Simulation summary

[PET-MAD-S 1.6 (machine-learned potential)] hexagonal NaSrP in P-62m, hexagonal: formation energy per atom = -1.01 eV atom⁻¹
[RPBE] cubic PaAu2Al in Fm-3m, cubic, (110) facet: H adsorption energy (RPBE) = -0.40 eV
[HSE06@PBE] NaCl-type BaSe: calculated energy gap = 2.71 eV; vs experiment: band gap 3.58 eV
[PBEsol] B3 ZnO, at 5 GPa: lattice parameter along the a axis = 4.503 Å, mass density = 5.920 g/cm3, average nearest-neighbor distance = 1.950 Å, smallest first-neighbour distance of zinc = 1.950 Å, largest Zn–ligand distance in the first coordination shell = 1.950 Å, volumetric strain = -3.108 %; vs experiment: ZnO (zinc-blende, F-43m) at ambient pressure: a = 4.47 Å; ZnO (zincite, P63mc) at ambient pressure: density 5.6 g/cm³ (synthetic)
[r2SCAN] tetragonal AlBAs2 in P-4m2, tetragonal, -1% biaxial strain in the (001) plane: volume = 17.9 Å3/atom
[PBEsol] rhombohedral Nb2Si3C5 in R3m, rhombohedral: lattice parameter along the a axis = 3.173 Å, lattice parameter c = 40.63 Å
[PBE+D3(BJ)] fluorite-type SrCl2 in Fm-3m, +2% biaxial strain in the (001) plane: volume = 28.9 Å3/atom; vs experiment: unstrained SrCl2 (Fm-3m): volume 28.30 Å³/atom (diffraction)
[r2SCAN] monoclinic PtRhO4 in P21/c, monoclinic: volume = 10.5 Å3/atom
[r²SCAN+U] gamma-MnO2 in C2/m, monoclinic: formation energy per atom = -1.83 eV atom⁻¹; vs experiment: MnO2 (phase not stated): formation enthalpy -520 kJ/mol (298 K)
[r2SCAN] CoNiGeSi in Pmm2, -3% biaxial strain in the (100) plane (remark: doubtful: the average over energy may be far from the value at the Fermi level itself, and can even change the other way): N(E) within ~0.2 eV of EF = 0.529 states/eV per atom
[vdW-DF3-opt2] AgAuIr2O4 in R-3m: net spin moment = 0.00 Bohr magnetons per atom
[PBE+U] rhombohedral LaFeO3: formation energy per atom = -2.75 eV atom⁻¹; vs experiment: LaFeO3 (Pnma): formation enthalpy -1351 kJ/mol (compiled experimental thermochemistry)
[LDA] PbBi2Te4, atomically thin sheet, two layers, parallel, Te over a deeper Te: calculated smallest direct gap = 0.522 eV
[r2SCAN] Sr2(TeO3)Br2 in P1: net spin moment = 0.00 Bohr magnetons per atom
[PBE] WC-type MoC: lowest optical phonon frequency at Γ (imaginary shown as negative) = 521.8 cm^-1
[LAK] monoclinic ordered W0.5Mo0.5O3 in Pm, monoclinic, atomically thin sheet, 2 layers (remark: doubtful): surface electron affinity = 6.96 eV
[vdW-DF-cx] TlPt2Se3 in P-3m1: volume = 22.6 Å3/atom
[r2SCAN] Cr2WO6 in P-31m: mass density = 7.13 g/cm3, energy relative to the most stable decomposition products = 23 meV/atom, atomisation energy per atom = 5.93 eV atom⁻¹; vs experiment: Cr2WO6 (P42/mnm): density 6680 kg/m³
[r2SCAN] Lu4PdGa12 in Im-3m: volume = 17.8 Å3/atom
[PBE] Rb2Au3In in Pmma: mass density = 8.01 g/cm3, energy relative to the most stable decomposition products = -35 meV/atom, atomisation energy per atom = 2.49 eV atom⁻¹, DOS at EF = 0.122 per eV per atom
[PBE] In2AlGaS2Te2 in C2 (remark: doubtful): conduction-band effective mass = 0.56 mₑ
[PBE] LiScS2 in R-3m: calculated direct band gap = 2.42 eV
[HSE06] calcite-type GaBO3 in R-3c: calculated direct band gap = 6.26 eV
[r2SCAN] hexagonal CoScTe in P63mc, hexagonal: net spin moment = 0.00 Bohr magnetons per atom